Simulation summary

Crystal  Symmetry  Method  Remark  Result  experiment
YNi3Al9  R32  r²SCAN  metallic, and in good metals electrons carry most of the heat  carrier thermal conductivity at 300 K according to the Wiedemann–Franz law 59 W/(m·K); Pugh's ductility index (B/G) 1.32; longitudinal sound velocity 7.48 km s⁻¹; transverse sound velocity 4.59 km s⁻¹; Debye velocity 5.06 km s⁻¹; Debye temp. 599 K; κ_min 1.5 W/(m·K)  Debye temperature 566 K (ordered ErNi3Al9 type, rhombohedral, calorimetric, relaxation calorimetry)
MnPt5  Cmmm  r²SCAN  metallic, and in good metals electrons carry most of the heat  carrier thermal conductivity LσT at 300 K calculated with PBEsol 67 W/(m·K); Pugh's ductility index (B/G) 2.82; longitudinal sound velocity 4.32 km s⁻¹; transverse sound velocity 2.12 km s⁻¹; Debye velocity 2.38 km s⁻¹; Debye temp. 287 K; κ_min 0.78 W/(m·K)  -